compound & space group & case & measured & method & remark & result \\
\hline
Na₁₂Sr₂Ca(CN₂)₉ & P3̄m1 & - & - & DFT (r2SCAN) & - & clamped-ion dielectric permittivity ε(∞) 2.86; lowest optical phonon frequency 84 1/cm; maximum phonon frequency ω_max at Γ (with NAC) 2128 1/cm; polar coupling factor 1/ε(∞) − 1/ε(0) 0.225 \\
SrNiZn₂ & Cmcm & - & - & DFT (r2SCAN) & - & ε″ (interband, 3 eV) 7.4; ε″ (interband, 5 eV) 3.5 \\
Rb₄PbCu₃F₁₂ & Im3̄m & - & - & r2SCAN+U & - & E above hull 45 meV/atom; ρ_calc 5.20 g/cc; formation energy with SOC -2.425 eV/atom \\
Ta₄Ru₅Ga & P4/mmm & - & - & DFT (r2SCAN) & - & CIELAB lightness L* 77; a* value 0.00; b* -3; CIELAB chroma 3 \\
Fm-3m Ag(111) on I-42d CaGeN2(101) & - & - & - & r2SCAN+rVV10 & this method failed a lab check: work of separation & ideal work of separation 1.19 J m-2 \\
LiCuMnCl₄ & Imma & - & - & r2SCAN+U & - & total magnetic moment per atom 0.00 μB per atom \\
MnCd₅In & P1 & (102̄) slab & - & DFT (r2SCAN) & - & surface energy σ 0.52 J m-2 \\
Sb₂SeTe₂ & C2/m & - & Sb2SeTe2 (R-3m): band gap 0.34 eV (296 K, optical transmission) & LDA (VWN) & - & calculated VBM–CBM gap 0.00 eV \\
Tl₂ReBr₆ & Fm3̄m & - & - & r2SCAN+SOC & - & anisotropy constant K 0.21 MJ/m³; magnetic anisotropy ΔE 0.35 meV per magnetic atom \\
CrSeS & P6₃mc & T = 600 K & - & r2SCAN+rVV10 & - & cubic-to-harmonic force ratio in percent at classical thermal displacements 22; four-phonon scattering as a percentage of all scattering of heat-carrying phonons 8; 100 × κ_C/(κ_P + κ_C) 0.00 \\
In₃AlSe₆ & R3 & biaxially strained by +0.75% in the (0001) plane & - & DFT (r2SCAN) & without LO-TO splitting & maximum zone-center phonon frequency (no LO-TO splitting) 248 1/cm \\
Sr₂CrPd₃As₄ & P4̄m2 & - & - & DFT (r2SCAN) & - & average QTAIM atomic volume of Sr 18.4 Å^3; average QTAIM atomic volume of Cr 14.4 Å^3; average QTAIM atomic volume of Pd 20.4 Å^3; average QTAIM atomic volume of As 22.3 Å^3 \\
amorphous Si48N47H5 at 2.860 g/cm³ & - & - & - & r2SCAN+rVV10 & a learned potential made the glass; this method failed its lab check; its conductivities tend to be low & Allen–Feldman (AF) thermal conductivity at T = 300 K 1.22 W/(m·K); thermal diffusivity a (T = 300 K) 0.600 mm²/s \\
Ba2BiInS5 & Cmc21 & Co on In's site & - & r2SCAN+rVV10 with HSE06 band edges & further charges may be stable & full width at half maximum of the emission band at 300 K for electron capture at charge 0 0.39 eV \\
Ti4ReN2 & I4/mmm & spin-orbit: if heavy & - & Eliashberg theory (on r2SCAN's linear response, with PBEsol's spin-orbit correction) & - & T_c (isotropic Migdal–Eliashberg) 0.1 K; anisotropic Eliashberg Tc with the r2SCAN functional (incl. SOC correction, if any) 5.4 K; EPC constant λ 0.34; r2SCAN logarithmically averaged phonon energy ħω_log, with the spin-orbit coupling correction if any 31.2 meV; r2SCAN electronic specific heat coefficient γ, including any spin-orbit correction 7.81 mJ/(mol K²); r2SCAN London penetration depth λ_L in the clean limit, including any SOC correction 58 nm \\
RbMnO₂ & P1̄ & (110) slab, Rb termination above Rb & - & r2SCAN+U & - & μ_loc (topmost Mn atoms) 3.24 μ_B \\